Computed values

compound  space group  system  functional  remark  result  experimental value
hexagonal Gd3Pt5  P-62m, #189  -  r²SCAN  -  states at the Fermi level per eV per atom of its element (Gd 5d) 0.43; states at the Fermi level per eV per atom of its element (Gd 4f) 0.024; states at the Fermi level per eV per atom of its element (Pt 5d) 0.15  -
orthorhombic YNbRh2Sb2  Pmn21, #31  -  r²SCAN  -  r2SCAN gap without the coupling 0.76 eV  -
CaNi2Zn3  P6/mmm  -  r²SCAN  -  mean Bader charge (Ca) 1.37 e; mean Bader charge (Ni) -0.50 e; mean Bader charge (Zn) -0.12 e  -
cubic NaSrAs  F-43m, #216  (110)-oriented surface, slab thickness = 15.1 Å  optB88-vdW  -  surface ionization energy 3.76 eV  -
monoclinic Na3BN2  P21/c, #14  -  r²SCAN  -  elastic constant (C46) 4.9 GPa  -
cubic Mn2RuAl  F-43m, #216  -  r²SCAN  -  shear modulus 78.8 GPa; Young's modulus 201 GPa; Poisson ratio 0.27; density 7.12 g/cm³; hydrostatic bulk modulus 147 GPa; universal anisotropy index 2.6  -
rhombohedral Sb2Te2Se(0001) on a rhombohedral cadmium cyanamide (01-12) substrate  -  -  r2SCAN+rVV10  -  work of separation 0.39 J/m²; shortest distance across 3.19 Å; interface dipole -0.23 eV  -
tetragonal Ti3Cu4Si6  I4/mmm, #139  -  r²SCAN  -  shear modulus 88.8 GPa; Young's modulus 221 GPa; Poisson ratio 0.24; density 5.38 g/cm³; hydrostatic bulk modulus 144 GPa; universal anisotropy index 0.21  -
RuRhPdPt  P4mm  -  r²SCAN  -  mean Bader charge (Ru) 0.32 e; mean Bader charge (Rh) -0.04 e; mean Bader charge (Pd) -0.02 e; mean Bader charge (Pt) -0.26 e  -
monoclinic AgP2  P21/c, #14  -1% (100) biaxial strain  r²SCAN  -  lattice constant a 6.262 Å; lattice constant b 5.034 Å; lattice constant c 7.765 Å; density 5.025 g/cm³; mean distance to the nearest neighbour 2.291 Å; shortest distance from P to its first shell of neighbours 2.191 Å  AgP2 (P21/c): a = 6.217, b = 5.059, c = 7.806 Å (on the paper's own axes); unstrained AgP2 (P21/c): density = 5.01 g/cm³
Eu2B5O9Br  Pnn2  -  r²SCAN  -  bulk modulus 77 GPa  -
monoclinic Ga3SiCN3  Pm, #6  Ga-site vanadium  r2SCAN, against HSE06's band edges  -  defect's donor level, below the conduction-band bottom 2.09 eV; defect's deepest level, from the nearer band edge 1.75 eV  -
La4Bi3  I-43d  -  r2SCAN+rVV10  -  nearest neighbours (La–Bi) 3.28 Å  -
LaYO3  Imma  -2% biaxial strain in the (100) plane  PBEsol  -  computed band gap 4.00 eV  -
MgAl2Te4  R-3m  -  r2SCAN+rVV10  -  shear modulus 16 GPa; Young's modulus 41 GPa  -
Sb8Te9  R-3m  -  r2SCAN+rVV10  -  mean phonon frequency 90 cm-1; Debye temperature of the mean phonon frequency 173 K; widest phonon gap 0 cm-1; zero point energy 16.8 meV/atom; isochoric specific heat at 298 K 0.196 J/(g K)  -
hexagonal GeS  P63mc, #186  temp. 300 K  r2SCAN+rVV10  -  median speed (heat carriers along the best direction) 2.0 km/s; median lifetime (heat carriers along the best direction) 4.8 ps  -
a-AlNbOx (Al:Nb = 81:19)  -  -  r2SCAN+rVV10  a learned potential made the glass  density 3.665 g/cm³; Young's modulus 144.390 GPa; mean coordination of the cations 4.838; mean bond length 1.854 Å; formation energy -3.137 eV/atom  -
trigonal Fe9AlZn2  P-3m1, #164  -  r²SCAN  -  density 7.566 g/cm³; mean distance to the nearest neighbour 2.574 Å; lattice constant a 5.151 Å; lattice constant c 6.306 Å; mean distance from Zn to its 12 nearest neighbours 2.575 Å; mean distance from Al to its 12 nearest neighbours 2.575 Å  -
chalcopyrite CuBS2  -  -  an optimally tuned hybrid with spin-orbit coupling  -  computed band gap 2.94 eV  optical gap = 3.61 eV (at an unstated temperature, by diffuse reflectance, on a powder)
orthorhombic Na2Ba4Tc2O11  Amm2, #38  -  r²SCAN  -  volume 15.3 Å³/atom  -
CF2  Pnma  -  r2SCAN+rVV10  -  shear modulus 17 GPa; Young's modulus 42 GPa  -
cubic titanium carbide (100) on tetragonal magnesium fluoride (100)  -  -  r2SCAN+rVV10 with HSE06 band edges  this method failed a lab check: a barrier's change between two metals on one substrate  electron barrier 3.47 eV; hole barrier 6.16 eV  -
2H-YCuO2  -  V_{Cu} defect  r2SCAN with HSE06 band edges  further charges may be stable  emission width at 300 K (electron capture at charge 0) 0.46 eV  -
monoclinic BaAg2SiSe2S2  C2, #5  -  r2SCAN+rVV10  -  energy above hull 12 meV/atom; cohesive energy 4.11 eV/atom; density 5.18 g/cm³  -
tetragonal EuCu2Ga2  P4/nmm, #129  -  MACE-MPA-0 (machine-learned potential)  -  volume 18.4 Å³/atom  -
WC-type NbN  -  V_{Nb}[0] defect, in the niobium-rich limit  r²SCAN  -  unrelaxed formation energy 5.03 eV; change of net moment 0.0 μB  -
ThVO4F  C2/m  -  r²SCAN  -  formation energy -3.44 eV/atom  -
orthorhombic SrSn(010) on cubic sodium sulfide (111)  -  -  r2SCAN+rVV10 with HSE06 band edges  this method failed a lab check: a barrier's change between two metals on one substrate  electron barrier 0.09 eV; hole barrier 3.50 eV  -
Sb2(PO4)3  R-3  -  r²SCAN  -  mean on site force constant (Sb) 470 N/m; mean on site force constant (P) 978 N/m; mean on site force constant (O) 341 N/m  -
orthorhombic Ti3Nb3Pt2  Pmm2, #25  -  AM05  -  density of states within about 0.2 eV of the Fermi level 0.705 states/eV per atom  -
SrY2O4  Pnma  self-trapped hole  r²SCAN  -  trapping energy 0.48 eV; level above valence band 1.48 eV; distortion energy 1.00 eV  -